Calculations on Ti2Co5GaB2 in #127 with DFT (r2SCAN) yield a quadrupole coupling size (Ga) of 12.7 MHz, a highest NQR line (Ga) of 6.34 MHz, a field gradient Vzz (B) of -0.28 ×10²¹ V/m², a field gradient's asymmetry (B) of 0.70, a quadrupole coupling size (B) of 0.271 MHz and a highest NQR line (B) of 0.146 MHz.
With DFT-PBEsol, we obtain for CaTiF6 in Fm-3m a volume of 17.4 Å³/atom. Experimentally, CaTiF6 (R-3m) has a volume of 16.99 Å³/atom (diffraction).
With hybrid DFT (HSE06), we obtain for tantalum on the gallium site in non-crystalline Ga2O3 (average over sites) (remark: this method failed its lab check; a learned potential made the glass; only 1 of 6 sites gave a value) a transition level above valence band (0/-1) of 4.72 eV and a transition level below conduction band (0/-1) of -1.00 eV.
With DFT (r2SCAN), we obtain for Fe2Rh3Pt3 in #47 a net magnetic moment of 1.09 μB/atom.